ThN (Fm-3m, 8 atoms per cell, diffraction) was studied experimentally, and its unit cell volume equals 136.6 Å³.
As measured, CuH16C4N6Cl4 (C2/c, 124 atoms per cell, 293 K, diffraction) is found to have a unit cell volume of 1382 Å³.
Fe (bcc, Im-3m, 2 atoms per cell, polycrystal, 298 K, high-purity vacuum-melted iron) was studied experimentally, and its unit cell volume equals 23.55 Å³.
As measured, Sc2Pd (Ti2Ni type, Fd-3m, 96 atoms per cell) is found to have a unit cell volume of 1919 Å³.